| Compound | experiment | Theory | G (polycrystalline average) [GPa] | Isotropic Young's modulus [GPa] | Poisson's ratio of a randomly oriented polycrystal | Elastic tensor component C11 [GPa] | Elastic tensor component C12 [GPa] | Elastic tensor component C13 [GPa] |
|---|---|---|---|---|---|---|---|---|
| rutile-type NiF2 | shear modulus 45.9 GPa, Poisson's ratio 0.331 (rutile, 300 K, Hill average from single-crystal elastic constants, ultrasonic pulse), C11 145 GPa (300 K, ultrasonic pulse superposition), C12 110.4 GPa (300 K, ultrasonic pulse superposition), C13 90.9 GPa (300 K, ultrasonic pulse superposition) | PBEsol | 42.1 | 114 | 0.349 | 147 | 115 | 99.0 |